DFT results

MACE-MPA-0 (machine-learned potential) run on hexagonal lithium peroxide, initial space group P63/mmc finished: volume = 8.7 Å³/atom [observed: volume 8.47 Å³/atom (diffraction)]
MS2 run on Ag3PdTi4 in P4/mmm, keeping the Sc4PdAg3 lattice finished: magnetic moment = 0.69 μB/atom